[DFT-r2SCAN] ThSi2-type YSi2 in I41/amd, +1.5% biaxial strain in the (110) plane: density of electronic states g(E) within roughly 0.2 eV on either side of the Fermi level = 0.397 states/eV per atom, E_strained − E_unstrained = 4.462 meV per atom, ⟨σ_∥⟩ (tension positive) = 2.469 GPa
[DFT-r2SCAN] tetragonal Sc3TiCu4 in P4/mmm, #123: density of electronic states g(E) within roughly 0.2 eV on either side of the Fermi level = 0.706 states/eV per atom, spin polarisation near the Fermi level = 10.60 %, largest local magnetic moment (spin contribution) = 0.727 Bohr magnetons
[WC] YCu2Al3 in P6/mmm: density of electronic states g(E) within roughly 0.2 eV on either side of the Fermi level = 0.266 states/eV per atom
[WC] cubic CrBiO3 in Pm-3m, #221 (remark: not the ground state): density of electronic states g(E) within roughly 0.2 eV on either side of the Fermi level = 0.202 states/eV per atom, spin polarisation near the Fermi level = 66.04 %, largest local magnetic moment (spin contribution) = 2.170 Bohr magnetons; vs experiment: CrBiO3 (C2/c): ordered moment 2.55 μB (for Cr, by neutron diffraction)
[DFT-HSE06] tetragonal Sr2IrPt3Al4 in P-4m2, #115: density of electronic states g(E) within roughly 0.2 eV on either side of the Fermi level = 0.318 states/eV per atom, Hill shear modulus = 43.35 GPa, Young's modulus E in the Hill approximation = 114.8 GPa, C11 = 163.2 GPa, C12 = 81.43 GPa, C13 = 86.14 GPa
[DFT (LDA)] monoclinic NbAl6 in C2/m, #12: density of electronic states g(E) within roughly 0.2 eV on either side of the Fermi level = 0.492 states/eV per atom
[DFT-PBEsol] orthorhombic Sr2Cu3O5 in Immm, #71, +1.5% shear strain between [010] and [001]: density of electronic states g(E) within roughly 0.2 eV on either side of the Fermi level = 0.498 states/eV per atom, E_strained − E_unstrained = 0.605 meV per atom, shear stress = 1.044 GPa
[rVV10] monoclinic AgAuS2 in C2/m, #12, +2% uniaxial strain along [100]: density of electronic states g(E) within roughly 0.2 eV on either side of the Fermi level = 0.094 states/eV per atom, E_strained − E_unstrained = 0.500 meV per atom, σ (uniaxial, tension positive) = 0.392 GPa
[DFT (LDA)] W5Al2C3 in R-3m: density of electronic states g(E) within roughly 0.2 eV on either side of the Fermi level = 0.624 states/eV per atom
[MS-PBEl] rhombohedral Ti2Ag5 in R-3m, #166, at 12 GPa: density of electronic states g(E) within roughly 0.2 eV on either side of the Fermi level = 0.528 states/eV per atom
[DFT-PBEsol] orthorhombic Ni3Au2AgBi2 in Amm2, #38: density of electronic states g(E) within roughly 0.2 eV on either side of the Fermi level = 0.538 states/eV per atom
[vdW-DF-cx] Ca2LaIr in Pnma, (100) surface, 11.3 Å film: density of electronic states g(E) within roughly 0.2 eV on either side of the Fermi level = 0.965 states/eV per atom
[DFT-r2SCAN] orthorhombic TiNb5 in Cmmm, #65, at 2.5 GPa: density of electronic states g(E) within roughly 0.2 eV on either side of the Fermi level = 1.444 states/eV per atom
[HSE12+SOC] tetragonal HfAuCu in P4/nmm, #129: density of electronic states g(E) within roughly 0.2 eV on either side of the Fermi level = 0.218 states/eV per atom
[rVV10] ZrSe2 in R3m: density of electronic states g(E) within roughly 0.2 eV on either side of the Fermi level = 0.598 states/eV per atom, average Fermi velocity = 1.424 10⁵ m/s
[HISS+SOC] tetragonal MgRhCu2 in I4/mmm, #139: density of electronic states g(E) within roughly 0.2 eV on either side of the Fermi level = 0.367 states/eV per atom, average Fermi velocity = 6.491 10⁵ m/s
[DFT-r2SCAN] Cu3In2Bi in Amm2: density of electronic states g(E) within roughly 0.2 eV on either side of the Fermi level = 0.333 states/eV per atom
[HISS] cubic ZrTaAl4 in F-43m, #216: density of electronic states g(E) within roughly 0.2 eV on either side of the Fermi level = 0.394 states/eV per atom
[r²SCAN+rVV10] orthorhombic La3Co in Pnma, #62, (001)-oriented surface, 6.5 Å film: density of electronic states g(E) within roughly 0.2 eV on either side of the Fermi level = 1.273 states/eV per atom
[WC] hexagonal MnNi6Ga in P-6m2, #187: density of electronic states g(E) within roughly 0.2 eV on either side of the Fermi level = 1.121 states/eV per atom, spin polarisation near the Fermi level = -30.37 %, largest local magnetic moment (spin contribution) = 3.121 Bohr magnetons
[r²SCAN+SOC] tetragonal InSn in P4/mmm, #123, -2% uniaxial strain along [100]: density of electronic states g(E) within roughly 0.2 eV on either side of the Fermi level = 0.484 states/eV per atom, average Fermi velocity = 11.69 10⁵ m/s
[LAK] Hf3TiC2N2 in Cmmm: density of electronic states g(E) within roughly 0.2 eV on either side of the Fermi level = 0.260 states/eV per atom
[SCAN+rVV10] orthorhombic Ti2BAs in Cmcm, #63, on the lattice of Zr2BAs: density of electronic states g(E) within roughly 0.2 eV on either side of the Fermi level = 0.503 states/eV per atom
[DFT-HSE06] Fe2AlB2 MAB phase, +3.6% uniaxial strain along [100]: density of electronic states g(E) within roughly 0.2 eV on either side of the Fermi level = 0.152 states/eV per atom, spin polarisation near the Fermi level = -8.97 %, largest local magnetic moment (spin contribution) = 1.806 Bohr magnetons; vs experiment: unstrained Fe2AlB2 (Cmmm): ordered moment 1.3 μB (for Fe, 8 K, neutron powder diffraction)